Calculated properties

SbF3 (No. 40)
functional: r2SCAN+rVV10
electron mass (along c): 1.4 m_e
electron mass (along a): 1.6 m_e
electron mass (along b): 1.9 m_e

BaZrO3 (I4/mcm), +3% biaxial strain in the (001) plane
functional: r2SCAN-L
volume: 15.5 Å³ per atom
lab value: unstrained BaZrO3 (Pm-3m): volume = 14.73 Å³/atom (diffraction)

tetragonal AgAlTe2(110)/tetragonal ZnSnSb2(110)
functional: r2SCAN+rVV10 with HSE06 band edges
remark: not checked against measurements
valence offset (film less substrate): -0.90 eV
conduction offset (film less substrate): 0.70 eV

CrIr2 (No. 62)
functional: r2SCAN
mean Bader charge (Cr): 1.01 e
mean Bader charge (Ir): -0.50 e